First-principles data

| compound | space group | system | theory | V/N [Å^3/atom] | experiment |
|---|---|---|---|---|---|
| HfIr2Sc | Fm-3m | - | HSE | 17.0 | - |
| CoPt2Cu | P4/mmm | - | PET-OMat-S (machine-learned potential) | 13.7 | - |
| O2Si | P6_322 | uniaxial strain ∥ [0001]: -1.6% | GGA-PBEsol | 16.0 | unstrained O2Si (P3121): volume 12.62 Å³/atom (diffraction) |
| Al4NbPd5 | P4/mmm | - | r²SCAN | 14.6 | - |
| Ni2S3Sr | P4_12_12 | - | r²SCAN | 20.1 | - |
| K2S4SnTh | P2/m | - | GGA-PBEsol | 27.3 | - |
| FeGe2O9Sr3 | P-3m1 | - | r2SCAN+U | 11.2 | - |
| O8Sc4Ti | C2/m | (010) biaxial strain, ε = -1.5% | HSE | 11.9 | - |
| CS2 | P4_2/mnm | - | rVV10 | 25.8 | - |
| Cu2InO4Sc | P2/m | - | vdW-DF-C09 | 13.3 | - |
| CuSr2 | I4/mcm | - | PET-OMat-S (machine-learned potential) | 35.3 | - |
| Mg2N4SiZn2 | Pbca | - | r2SCAN+rVV10 | 11.2 | - |
| CuHo2KSe4 | Cmcm | - | r2SCAN+rVV10 | 24.9 | volume 25.16 Å³/atom (diffraction) |
| Co2CuGe3 | C2/m | - | r²SCAN | 13.5 | - |
| CNVW | Amm2 | - | GGA-PBEsol | 9.4 | - |
| AlBa | P6_3/mmc | - | r2SCAN+rVV10 | 41.8 | - |
| La2S2Se | Immm | - | GGA-PBEsol | 32.2 | - |
| C2CeFe | Cc | - | r²SCAN | 13.0 | - |
| Ag8InZn4 | C2/m | - | r²SCAN | 16.6 | - |
| Fe5Si | Cmmm | - | PET-OMat-S (machine-learned potential) | 11.2 | - |
| BaGe6Pt2Sr | Amm2 | uniaxial strain ∥ [001]: -1% | r2SCAN+SOC | 21.0 | - |
| Ca2CuPt4Si3 | P-4m2 | - | r²SCAN | 17.4 | - |
| Sr2CoReO6 | P21/c | - | r2SCAN+U | 12.4 | Sr2CoReO6 (I4/m): volume 12.30 Å³/atom (diffraction) |
| Au3Sb4V2 | P6_3/mmc | - | r²SCAN | 21.2 | - |
| TaPb2 | Fddd | - | PET-OMat-S (machine-learned potential) | 24.7 | - |
| Sn6TeSe | Pmm2 | - | r²SCAN | 28.7 | - |
| AuPoRb | P6_3/mmc | - | r2SCANh | 36.2 | - |
| BGa4P4Sb | R3m | at a pressure of 6 GPa | HSE | 18.9 | - |
| Cu5FTe2 | P321 | - | r2SCAN+rVV10 | 18.0 | - |
| CIn2O | I-42d | - | GGA-PBEsol | 16.3 | - |
| O8Ti3Zn2 | P3 | - | r²SCAN | 13.8 | - |
| HfNiPtSi2 | I-4m2 | - | GGA-PBEsol | 14.5 | - |